First-principles data

1. spinel CuV₂S₄: vdW-DF3-opt2 Cu spin moment 0.00 μ_B, V spin moment 1.05 μ_B
2. monoclinic CaCuP₂O₇ (P2₁/c): RPBE Cu spin moment 0.65 μ_B
3. chalcocyanite (copper(II) sulfate): GGA-PBEsol Cu spin moment 0.56 μ_B; vs measured: ordered moment = 1 μB (powder, for Cu, neutron diffraction)